DFT results

Task: estimate the HSE06 result for Cu2MgSnSe4 in I-42m.
Answer: calculated min. direct gap 0.98 eV

Q: What does HSE06 give for P2Rb2S6 in Immm, No. 71?
A: The calculated E_gap is 2.74 eV.

Q: What does r2SCAN+U give for Li2O7V3 in C2/m, No. 12?
A: The calculated density is 3.86 g/cm^3 and the energy above the convex hull of competing phases is 125 meV atom⁻¹.

Task: estimate the r2SCAN+rVV10 result for K2N2O8Ti5 in C2/m, No. 12.
Answer: bulk modulus 90 GPa

Task: estimate the PBE result for B2Pd3Pu in P6/mmm, No. 191.
Answer: largest atomic magnetic moment 5.21 μB, μ0M 0.78 T, Fermi-level spin polarization magnitude 46 % and E(lowest non-FM order) − E(FM) 28 meV per magnetic atom

Q: What does r²SCAN give for AcGa2LaO6 in Imm2, No. 44?
A: The net magnetization is 0.00 Bohr magnetons per atom.

Task: estimate the r2SCAN+U result for CoNaO3Rb in C2/c, No. 15.
Answer: largest atomic magnetic moment 2.14 μB, μ0M 0.00 T and E(lowest non-FM order) − E(FM) -21 meV per magnetic atom

Q: What does PBE0@PBE give for SrAlSiH in P3m1 (-1.5% biaxial strain in the (0001) plane)?
A: The calculated direct gap Eg,dir is 2.479 eV.

Task: estimate the PET-MAD-S 1.6 (machine-learned potential) result for ordered Hf0.5Ti0.5N in P4/mmm, No. 123.
Answer: mean atomic volume 10.7 Å³ per atom

Task: estimate the r²SCAN result for Cl3OTa in P4_2/mnm, No. 136.
Answer: static dielectric constant ε0 28.3

Task: estimate the SevenNet-0 (machine-learned potential) result for CrNO4 in Cmcm, No. 63 (remark: doubtful: it relaxed to a cell whose proportions differ from the given one's by over 8%).
Answer: lowest optical phonon frequency at Γ (imaginary shown as negative) 108.6 1/cm

Q: What does PBE give for Ca9Ni in P-3m1, No. 164?
A: The calculated density is 1.80 g/cm^3, the energy above the convex hull of competing phases is 49 meV atom⁻¹, the E_coh per atom is 2.18 eV atom⁻¹ and the DOS at the Fermi level is 1.19 per eV per atom.

Task: estimate the PBEsol result for CN2Ti2V in I4mm, No. 107.
Answer: lowest optical phonon frequency at Γ (imaginary shown as negative) 213.5 1/cm

Q: What does r²SCAN give for F3RbRh in Pm-3m, No. 221?
A: The mean atomic volume is 15.3 Å³ per atom.

Task: estimate the PBEsol result for BIN2Sr2 in R-3m, No. 166.
Answer: lowest optical phonon frequency at Γ (imaginary shown as negative) 50.58 1/cm, direction-averaged optical dielectric constant 4.036, n∞ (orientational average) 2.009 and birefringence (ne − no) 0.091

Q: What does r²SCAN give for Ca2C3 in P21/c?
A: The calculated density is 2.64 g/cm^3, the energy above the convex hull of competing phases is -146 meV atom⁻¹ and the E_coh per atom is 5.68 eV atom⁻¹.

Q: What does r²SCAN give for GaGePSi in R3m, No. 160?
A: The mean atomic volume is 20.8 Å³ per atom.

Task: estimate the HSE06 result for zincblende MgS.
Answer: calculated E_gap 4.53 eV

Q: What does CHGNet 0.3.0 (machine-learned potential) give for Al in Fm-3m?
A: The mean atomic volume is 16.5 Å³ per atom.
In experiments on Al (Fm-3m), the volume is 16.60 Å³/atom (diffraction).

Task: estimate the optB86b-vdW result for 1T-TaS2 in P-3m1.
Answer: calculated density 7.08 g/cm^3, energy above the convex hull of competing phases 21 meV atom⁻¹ and DOS at the Fermi level 0.50 per eV per atom
Experiment gives TaS2 (P-3m1) a density of 7.1 g/cm³ (1s, pycnometry).

Q: What does MACE-MPA-0 (machine-learned potential) give for In2Al3As4P in Imm2?
A: The mean atomic volume is 24.9 Å³ per atom.

Q: What does r2SCAN+rVV10 give for Ca3SnI8 in R-3m?
A: The calculated density is 4.30 g/cm^3, the energy above the convex hull of competing phases is 1 meV atom⁻¹ and the E_coh per atom is 3.33 eV atom⁻¹.

Q: What does GLLB-SC give for cubic BiK3?
A: The hole eff. mass (directional harmonic avg.) is 0.583 m0.

Q: What does r²SCAN give for ScNbSnB2 in Amm2?
A: The heat of formation is -0.55 eV atom⁻¹.

Q: What does HSE06 give for HLa2P3Sr2 in R-3m, No. 166?
A: The mean atomic volume is 27.1 Å³ per atom.

Q: What does r²SCAN give for V2CrRuP4 in Cmce?
A: The largest atomic magnetic moment is 2.24 μB, the μ0M is 0.05 T and the Fermi-level spin polarization magnitude is 14 %.

Q: What does r²SCAN give for InLaSb2 in Cmcm, No. 63?
A: The heat of formation is -0.83 eV atom⁻¹.

Task: estimate the r²SCAN result for ZrTi2O6 in I-42d.
Answer: high-frequency relative permittivity 5.87, min. optical phonon freq. 61 1/cm, top of the phonon spectrum at Γ with the LO–TO correction applied 807 1/cm, largest principal refractive index 2.54 and largest principal component of the Born dynamical charge on zirconium 6.89 e

Q: What does PBEsol give for hcp Mg in P6_3/mmc, No. 194?
A: The bulk modulus is 38 GPa.
In the lab, it shows a bulk modulus of 35.5 GPa.

Q: What does PBEsol give for HfO2: monoclinic HfO2 with 2 F and 1 Ti added, and 1 Hf and 1 O removed, structure abe538?
A: The E_rel (start = 0) is -0.28 eV.

Q: What does PBEsol give for CuHPd in P4/mmm, No. 123?
A: The calculated density is 9.89 g/cm^3 and the DOS at the Fermi level is 0.22 per eV per atom.

Task: estimate the r²SCAN result for PrOsIrB2 in Fdd2 (remark: 4f levels left out).
Answer: calculated E_gap 0.00 eV